Simulation summary

DFT-PBEsol run on intermetallic Ba4Cu in No. 221 (remark: without LO-TO splitting) finished: highest-frequency Γ mode without LO–TO splitting = 117 1/cm
DFT-r2SCAN run on hafnium manganese silicide (HfMn2Si2) in No. 139 finished: DOS at E_F = 0.38 per eV per atom
r2SCAN+rVV10 run on Cl2INbO in No. 5 finished: electron DOS effective mass = 8.3 m0, effective conduction band density of states (300 K) = 6e+20 per cm³, energy separation to the next conduction band = 0.04 eV, hole effective mass m_p* = 2.7 m0, DOS effective mass m*_DOS (holes) = 4.1 m0, N_v at 300 K = 2.1e+20 per cm³
DFT-r2SCAN run on intermetallic ScGa2Al in No. 123 finished: Re(ε) at 633 nm = 7.1, Im(ε) at 633 nm = 44
r2SCAN+U run on iron chromium vanadium oxide (FeCrV4O12) in No. 5 finished: net spin moment = 0.00 μB per atom
DFT-r2SCAN run on CHf4NZn2 in No. 164 (remark: metallic, and in good metals electrons carry most of the heat) finished: ratio of bulk modulus to shear modulus = 1.69, speed of longitudinal sound waves = 4.74 km s⁻¹, S-wave velocity V_S = 2.73 km s⁻¹, average sound velocity = 3.03 km s⁻¹, Debye temperature (Θ_D) = 359 K, minimum lattice thermal conductivity κ_min = 0.90 W m-1 K-1
DFT-r2SCAN run on Br2Li4S in No. 91 finished: electron DOS effective mass = 0.42 m0, effective conduction band density of states (300 K) = 6.8e+18 per cm³, energy separation to the next conduction band = 1.42 eV, hole effective mass m_p* = 4.6 m0, DOS effective mass m*_DOS (holes) = 4.0 m0, N_v at 300 K = 2e+20 per cm³
DFT-PBEsol run on Al2Fe3Ga3LiPd in No. 129 (remark: the magnetic order is undecided) finished: maximum local moment m_max = 0.74 Bohr magnetons, magnetisation μ_0M = 0.14 T, abs((N_↑ − N_↓)/(N_↑ + N_↓)) at E_F = 53 %, energy of the lowest non-ferromagnetic order relative to the ferromagnetic state = 0.0 meV per magnetic atom
DFT-r2SCAN run on L11 CuNi finished: EFG V_zz (Ni) = -4.63 ×10²¹ V/m², (V_xx − V_yy)/V_zz at the Ni site = 0.00, Ni quadrupolar coupling constant C_Q (absolute value) = 18.1 MHz, highest Ni NQR frequency = 9.07 MHz, EFG V_zz (Cu) = -0.27 ×10²¹ V/m², (V_xx − V_yy)/V_zz at the Cu site = 0.00
BEEF-vdW run on spinel CdCr2S4 in Fd-3m finished: volume = 20.0 Å^3/atom [experiment: volume = 19.05 Å³/atom (diffraction)]
DFT-r2SCAN run on intermetallic Y2TiPd9 in No. 123 finished: E_f = -0.81 eV atom⁻¹
DFT-r2SCAN run on Sr4SnPbO8 in C2/m finished: lowest zone-center optical phonon frequency (negative if imaginary) = -54.19 1/cm, relative permittivity ε_r (electronic contribution, averaged over directions) = 3.934, directionally averaged long-wavelength refractive index = 1.983
r2SCAN+rVV10 run on thallium magnesium tin sulfide (Tl2MgSnS4) in No. 121 finished: mean Bader charge on thallium atoms = 0.62 e, mean Bader charge on magnesium atoms = 1.67 e, mean Bader charge on tin atoms = 1.56 e, mean Bader charge on sulfur atoms = -1.12 e
r2SCAN+rVV10 run on melt-quenched amorphous Zn0.78In0.22O1.11 (remark: a learned potential made the glass) finished: constant-volume specific heat (harmonic approximation, 100 K) = 0.218 J/(g K), constant-volume specific heat (harmonic approximation, 150 K) = 0.307 J/(g K), constant-volume specific heat (harmonic approximation, 200 K) = 0.374 J/(g K), constant-volume specific heat (harmonic approximation, 250 K) = 0.421 J/(g K), constant-volume specific heat (harmonic approximation, 300 K) = 0.453 J/(g K), constant-volume specific heat (harmonic approximation, 400 K) = 0.493 J/(g K)
rVV10 run on H2OTe in No. 29 finished: lowest zone-center optical phonon frequency (negative if imaginary) = 56.63 1/cm
DFT-HSE06 run on cubic antiperovskite Ca3GeO in No. 221, Ti dopant on a Ca site (TiCa), 1/24 substitution (remark: doubtful: a hybrid seldom loses a moment, so this one has probably kept a false state from its start) finished: calculated largest energy gap near the Fermi level = 0.366 eV, calculated energy separation between the highest filled and lowest empty states = 0.366 eV, total magnetic moment per cell = 0.000 Bohr magnetons, largest on-site spin moment = 0.036 Bohr magnetons [experiment: undoped Ca3GeO (Imma): band gap = 0.8 eV (powder, diffuse reflectance)]
DFT-r2SCAN run on Al6As2P3Sb in No. 8 finished: average nearest-neighbor distance at the 4-coordinate Al site = 2.453 Å
r2SCAN+rVV10 run on C8H10N2O7S in No. 2 finished: hole effective mass along the a axis = 2.6 m0
SevenNet-l3i5 (machine-learned potential) run on GeO6SSr in No. 149 finished: elastic modulus C44 = 43.40 GPa, Poisson's ratio (Voigt–Reuss–Hill average) = 0.295, isotropic aggregate V_P = 6.547 km s⁻¹, polycrystalline transverse sound velocity = 3.529 km s⁻¹, Debye temperature Θ_D from the average sound velocity = 509.9 K
r2SCAN+rVV10 run on intermetallic Ca3Ag4Bi4 in No. 71 finished: CIELAB lightness = 75, CIE 1976 a* coordinate = 0.00, CIELAB b* = -4, CIELAB chroma C* = 4
HSE06+SOC run on AgCuGaInTe4 in No. 82, CB electrons finished: maximum power factor divided by relaxation time at 300 K with a Seebeck coefficient magnitude of at least 100 μV/K = 1.1 ×10¹⁰ W/(m K² s), maximum power factor divided by relaxation time at 600 K with a Seebeck coefficient magnitude of at least 100 μV/K = 4.4 ×10¹⁰ W/(m K² s)
DFT-r2SCAN run on lithium europium titanium oxide (LiEuTiO4) in No. 57 finished: B_0 = 116 GPa
r2SCANh run on CuSb2Te4Tl in No. 160 finished: calculated VBM–CBM gap = 0.85 eV
DFT-HSE06 run on Sc2ZnSnN4 in Pm (remark: doubtful) finished: hole effective mass m_h* harmonically averaged over directions = 1.587 m0